Task: estimate the r2SCAN+rVV10 with HSE06 band edges result for the CaF₂(111) (Fm3̄m)/ZrSiO₄(100) (I4₁/amd) interface.
Answer: hole barrier from CaF₂ into ZrSiO₄ -1.35 eV and electron barrier from ZrSiO₄ into CaF₂ 1.65 eV

Task: estimate the r2SCAN+rVV10 result for C₈H₁₁ClCuN₂O₃S (P1̄).
Answer: net magnetic moment μ 0.04 Bohr magnetons per atom

Task: estimate the PET-MAD-S 1.6 (machine-learned potential) result for Al6P5As (P-4m2) (-0.8% uniaxial strain along [001]).
Answer: volume per atom 20.9 A^3/atom

Q: What does PET-OMat-S (machine-learned potential) give for Mo_W in WAl₃ (Pmm2) (on 1 of 8 sublattice sites)?
A: The ΔE_sub is -0.38 eV.

Task: estimate the DFT-r2SCAN result for the (110) surface of ZrNiSb (F-43m) (no spin).
Answer: vacuum work function 4.16 eV

Task: estimate the r2SCAN+rVV10 result for Cs₂CaInSb₂ (Ibam).
Answer: centroid of the occupied Sb 5s PDOS (EF = 0) -9.29 eV, 5p orbital population per Sb atom (occupied states) 4.3 and centroid of the occupied Sb 5p PDOS (EF = 0) -2.31 eV

Q: What does DFT-r2SCAN give for Ir2Au (I4/mmm)?
A: The electrical resistivity at 300 K is 13.9 μΩ-cm.

Task: estimate the r2SCAN + SOC result for HfMnRh₂ (P4/mmm).
Answer: magneto-crystalline anisotropy energy density K_MCA -0.86 MJ/m³ and MAE -0.34 meV per magnetic atom

Q: What does r2SCAN + SOC give for holes in 6-MnP4 (P-1) (remark: The undoped crystal's own electrons and holes change the coefficient by 10 μV/K or more up to 10¹⁸ per cm³ at 600 K and up to 10¹⁹ at 900 K, and the second set's often at heavier doping and lower temperature too. Those values hang on the gap, and on giving electrons and holes the same relaxation time. r2SCAN usually makes a gap too narrow)?
A: The largest ratio of power factor to scattering time at 300 K with a thermopower of at least 100 μV/K in magnitude is 5.9 ×10¹⁰ W/(m K² s).

Q: What does rMS-RPBEl give for RuB2-type osmium diboride (at a pressure of 3 GPa)?
A: The volume per atom is 9.1 A^3/atom.
Experiment gives OsB2 (Pmmn) at ambient pressure a volume of 9.14 Å³/atom (diffraction).

Q: What does DFT-r2SCAN give for Ba2Nb2TeO10 (Pbca)?
A: The energy separation ΔE to the next valence band is 0.00 eV.

Q: What does r2SCAN+rVV10 give for RbLiRuCl₆ (P312)?
A: The width of the fully spin-polarized energy window below the VBM is 0.59 eV and the opposite-spin conduction band edge above the CBM is 1.47 eV.